First-principles data

NiAu2Ga in No. 47 was studied in PBEsol (remark: without LO-TO splitting), where its highest optical phonon frequency at Γ equals 193 cm^-1.
Within r2SCAN, enargite-type Cu3SbS4 (remark: without LO-TO splitting) is found to have a highest optical phonon frequency at Γ of 330 cm^-1. In experiments on Cu3SbS4 (I-42m), the highest zone-centre phonon is 344 cm⁻¹ (film, Raman).
Within PET-MAD-S 1.6+D3(BJ) (machine-learned potential), Ga4SeS3 in Cm (remark: without LO-TO splitting) is found to have a highest optical phonon frequency at Γ of 366 cm^-1.
In4GaPSb4 in No. 160 was studied in r2SCAN (remark: without LO-TO splitting), where its highest optical phonon frequency at Γ equals 301 cm^-1.
Within PBEsol, Al2SbBi in No. 122 (remark: without LO-TO splitting) is found to have a highest optical phonon frequency at Γ of 325 cm^-1.
NiAs-type SnCu (biaxial ε_∥ = +2.4%, (10-10) plane) was studied in PET-OMAD-S (machine-learned potential) (remark: without LO-TO splitting), where its highest optical phonon frequency at Γ equals 206 cm^-1.
Within PET-OMat-S (machine-learned potential), Pt6Pd5Ga in No. 71 (remark: without LO-TO splitting) is found to have a highest optical phonon frequency at Γ of 198 cm^-1.
YRuIr in No. 74 (biaxially strained by +3% in the (001) plane, cell otherwise fixed) was studied in r2SCAN (remark: without LO-TO splitting), where its highest optical phonon frequency at Γ equals 195 cm^-1.
Within MACE-MPA-0 (machine-learned potential), BaLa2O2 in I4/mmm (remark: without LO-TO splitting) is found to have a highest optical phonon frequency at Γ of 347 cm^-1.
In2SnSi3O11 in No. 1 was studied in HSE06+D3(BJ) (remark: without LO-TO splitting), where its highest optical phonon frequency at Γ equals 1130 cm^-1.
wadeite-type K2TiSi3O9 was studied in r2SCAN (remark: without LO-TO splitting), where its highest optical phonon frequency at Γ equals 1166 cm^-1.
Within rVV10, titanium tritelluride in No. 11 (pressurized to 2 GPa) (remark: without LO-TO splitting) is found to have a highest optical phonon frequency at Γ of 247 cm^-1.